Benchmark for T′-phase Sm2CuO4

### Static dielectric constant
| source | value | notes |
|---|---|---|
| r2SCAN and HSE06 | 16.6 | calculated |
| measured | 19.5 | single crystal, in the basal plane, 300 K, infrared reflectance |

### Lattice constant a
| source | value | notes |
|---|---|---|
| DFT (PBEsol) | 3.869 Å | calculated |
| measured | 3.915 Å | 295 K, X-ray powder diffraction |

### Band gap
| source | value | notes |
|---|---|---|
| WC | 0.00 eV | calculated |
| DFT (PBEsol) | 0.00 eV | calculated |
| measured | 1.2 eV | optical gap |

### Heat capacity at 300 K
| source | value | notes |
|---|---|---|
| a learned potential, quasi-harmonic to first order, at constant pressure, on a structure that the potential relaxed and DFT didn't | 148.4 J/(K mol Sm2CuO4) | calculated |
| measured | 157.9 J/(mol K) | heat capacity, polycrystal, 298 K, DSC |

### Thermal expansion at 300 K
| source | value | notes |
|---|---|---|
| a learned potential, quasi-harmonic to first order, on a structure that the potential relaxed and DFT didn't | 11.2 10⁻⁶/K | calculated |
| measured | 12.6 10⁻⁶/K | polycrystal, 298 to 1173 K, dilatometry in air |